First-principles data

Q: What does GW (G₀W₀@r²SCAN) give for AgAlTe2 in I-42d?
A: The calculated energy band gap is 2.31 eV.
In the lab, AgAlTe2 (I-42d) shows a band gap of 2.3 eV.

Q: What does rev-vdW-DF2 give for trigonal Tl2O in P-3m1?
A: The calculated energy band gap is 0.54 eV.

Task: estimate the HSE06 result for orthorhombic Ra2CeS4 in Pbam.
Answer: calculated energy band gap 2.33 eV

Task: estimate the HSE06 result for monoclinic SrMgSn2Cl8 in P2/m.
Answer: calculated energy band gap 3.81 eV

Q: What does HSE06 give for monoclinic KCa2YBr8 in P2/m?
A: The calculated energy band gap is 5.18 eV.

Task: estimate the HSE06 result for orthorhombic La3Ir(100) surface in Pnma (3.7 Å thick layer).
Answer: calculated energy band gap 0.00 eV

Q: What does LDA give for orthorhombic InGa3PSb3 in Amm2?
A: The calculated energy band gap is 0.00 eV.

Q: What does HSE03 give for tetragonal BaCu2O2 in I4_1/amd?
A: The calculated energy band gap is 2.44 eV.

Q: What does HSE06 give for trigonal SrMg2Bi2 in P-3m1?
A: The calculated energy band gap is 1.13 eV.

Q: What does HSE06 give for monoclinic Sr3CoRuO6 in C2/c?
A: The calculated energy band gap is 2.15 eV.

Task: estimate the r2SCAN result for monoclinic Na4Ru(NO2)6·H2O in C2/c.
Answer: calculated energy band gap 2.59 eV

Task: estimate the r2SCAN result for monoclinic Li2Al2GeO6 in C2/m.
Answer: calculated energy band gap 5.60 eV